Task: estimate the PBEsol result for LaCuGa3 (space group Fmm2).
Answer: volume 19 Å³/atom
In experiments on LaCuGa3 (I4mm), the volume is 19.17 Å³/atom (293 K, diffraction).

Q: What does r2SCAN+D3(BJ) give for Si2STe3 (space group Cm)?
A: The volume is 33 Å³/atom.

Task: estimate the r2SCAN result for NbMn3Pd12 (space group P4/mmm).
Answer: volume 15 Å³/atom

Task: estimate the MACE-MPA-0 (machine-learned potential) result for Pt3Mn4 (space group R3) (at 10 gigapascals) (remark: not the ground state).
Answer: volume 14 Å³/atom

Task: estimate the LDA result for HfPb2 (space group Cmcm).
Answer: volume 24 Å³/atom

Q: What does HSE06 give for Ta4Os (space group I4/m)?
A: The volume is 17 Å³/atom.

Task: estimate the LDA+U result for VO2 (space group Fmm2).
Answer: volume 10 Å³/atom
Measurements on VO2 (P21/c) find a volume of 9.84 Å³/atom (diffraction).

Q: What does CHGNet 0.3.0 (machine-learned potential) give for Rb2CsKAg4S4 (space group C2/m) ((100)-plane biaxial strain: -1%)?
A: The volume is 29 Å³/atom.